Calculated properties

HSE run on Na2CaPbF8 (#47) finished: calculated band gap = 3.11 eV
MS0 run on Cr2As(100) surface (#129), 8.7 Å slab (remark: doubtful) finished: calculated band gap = 0.00 eV
HSE run on Ta3Mo3Ge2Si (#189) finished: calculated band gap = 0.00 eV
HSE run on W2GaC (R3m), -1.2% biaxial strain in the (0001) plane finished: calculated band gap = 0.00 eV
r²SCAN run on V3W (#123) finished: calculated band gap = 0.00 eV
r2SCAN+U+rVV10 run on Ni(NO3)2·6H2O (#2) finished: calculated band gap = 3.56 eV
DFT-LDA run on SrCaBi4O8 (#8) finished: calculated band gap = 2.54 eV
HSE run on Ag3Zn4Al4(100) surface (#2), 4.7 Å slab finished: calculated band gap = 0.00 eV
r²SCAN run on CaHfCu10 (#47) finished: calculated band gap = 0.00 eV
GW (G₀W₀@r2SCAN) run on β-Ge3N4 (#176) finished: calculated band gap = 4.02 eV
HSE run on Li2MnF5 (#15) finished: calculated band gap = 4.22 eV
HSE run on La3InO6 (#206) finished: calculated band gap = 3.07 eV
HSE run on MgSeO4 (#64) finished: calculated band gap = 5.24 eV
HISS run on Au3Sn (Pmmn) finished: calculated band gap = 0.00 eV
r2SCAN+rVV10 run on CsBiBe2Br8 (#148) finished: calculated band gap = 3.13 eV
DFT-LDA run on CuAl2-type Mo2B, +1% biaxial strain parallel to (001), zero out-of-plane strain finished: calculated band gap = 0.00 eV; vs experimental value: unstrained Mo2B (I4/mcm): band gap = 0 eV (a metal, no gap)
HSE run on BaTm2Te4 (#62) (remark: 4f levels left out) finished: calculated band gap = 1.34 eV
r²SCAN run on CoRh3Bi4P4 (P1), -1% biaxial strain in the (100) plane finished: calculated band gap = 0.00 eV
HSE run on C8H22MnSi2 (P-1) finished: calculated band gap = 4.67 eV
revTPSS run on W2Co (I4/mcm) finished: calculated band gap = 0.00 eV
r2SCAN+rVV10 run on Zn3Ga6Al4Ge3P16 (#218) finished: calculated band gap = 1.68 eV
HSE run on C2H8Cl2CoN4S2 (#9) finished: calculated band gap = 3.68 eV
HSE run on CdMnCl4 (#166) finished: calculated band gap = 4.48 eV
HISS run on Sc2AgZn (#63) finished: calculated band gap = 0.00 eV